Calculated properties

| crystal | space group | case | experiment | functional | remark | result |
|---|---|---|---|---|---|---|
| Yb3Rh3Ga8 | Immm | - | - | r²SCAN | - | mean Bader charge (Yb) 1.42 e; mean Bader charge (Rh) -0.91 e; mean Bader charge (Ga) -0.19 e |
| Pb2GdTaO6 | C2/m | - | - | r²SCAN | - | net magnetic moment 0.70 μB/atom |
| RuIr4 (100) surface | I4/m | thickness t = 9.0 Å | - | HSE | doubtful: it includes the strain energy of another functional's geometry | surface energy 3.78 J/m2 |
| SrAg2Al3 (10-11) surface | P6/mmm | outermost layer Ag, subsurface Al and, on the other side, outermost layer SrAl2, subsurface Ag | - | r²SCAN | - | mean surface energy 1.13 J/m²; mean tensile surface stress averaged over directions 1.2 N/m |
| YbClF | P4/nmm | free carriers (electrons) | - | r2SCAN + SOC | The undoped crystal's own electrons and holes change the coefficient by 10 μV/K or more up to 10¹⁹ per cm³ at 600 K and up to 10²⁰ at 900 K, and the second set's often at heavier doping and lower temperature too. Those values hang on the gap, and on giving electrons and holes the same relaxation time. r2SCAN usually makes a gap too narrow. HSE06 gives these bands a gap of 2.61 eV | Seebeck coefficient at 600 K (doping 1e+18 per cm³) -326 μV/K; Seebeck coefficient at 600 K (doping 1e+19 per cm³) -299 μV/K; Seebeck coefficient at 600 K (doping 1e+20 per cm³) -165 μV/K; Seebeck coefficient at 600 K (doping 1e+21 per cm³) -53 μV/K |
| BaNiRhAs2 | I-4m2 | - | - | r²SCAN | - | permittivity at 633 nm (ε1) 0.74; permittivity at 633 nm (ε2) 8.5 |
| Mg2Rh5ZnAs2 | P4/mbm | - | - | r²SCAN | - | absorption of a small sphere in water (400 to 700 nm) 19 μm²/μm³; absorption of a small sphere in water (700 to 1350 nm) 5.3 μm²/μm³ |
| Cd2Zn2S3Te | R3m | - | - | GGA-PBEsol | - | volume 23.9 Å³/atom |
| alpha-CaF2 | - | +1% [110] uniaxial strain | unstrained CaF2 (Fm-3m): volume 13.59 Å³/atom (diffraction) | r2SCAN+D4 | - | volume 13.4 Å³/atom |
| TbMn2Si2 | I4/mmm | - | - | r²SCAN | - | rms displacement along one axis at 298 K (Tb) 0.071 Å; rms displacement along one axis at 298 K (Mn) 0.072 Å; rms displacement along one axis at 298 K (Si) 0.074 Å |
| Sc8ZrN6 | R-3 | under an applied pressure of 3 GPa | - | LDA | - | density of states within about 0.4 eV of the Fermi level 0.373 states/eV per atom |
| Ca2Cd3Cu2 | C2/m | +0.8% biaxial strain in the (001) plane | - | r²SCAN | - | longest distance from Cd to its first shell of neighbours 3.433 Å; strain normal to the (001) plane -0.767 % |
| Pd3AuIn | Cmcm | - | - | r²SCAN | - | colour CIELAB (L*) 80; colour CIELAB (a*) 1; colour CIELAB (b*) 5; colour CIELAB (C*) 5 |
| HfN | P63/mmc | -2.25% [0001] uniaxial strain | - | GW (G₀W₀@PBE) | doubtful | mean Fermi velocity 7.430 10⁵ m/s |
| SrZnAsO | P-3m1 | - | - | r2SCAN shifted to the HSE06 gap | - | computed onset above band gap 1.51 eV; onset of direct absorption at 10 per μm 2.47 eV; direct absorption at 589 nm 0.45 per μm; efficiency of an ideal solar cell 0.5 μm thick by direct absorption 10.2 % |
| SrZnSnF6 | P312 | - | - | r²SCAN | - | mean Bader charge (Sr) 1.71 e; mean Bader charge (Zn) 1.50 e; mean Bader charge (Sn) 1.68 e; mean Bader charge (F) -0.82 e |